At the DFT (PBEsol) level, rock-salt lithium bromide (space group Fm-3m) shows an atomic volume of 19.8 Å3/atom. In experiments on LiBr (Fm-3m), the volume is 20.81 Å³/atom (diffraction).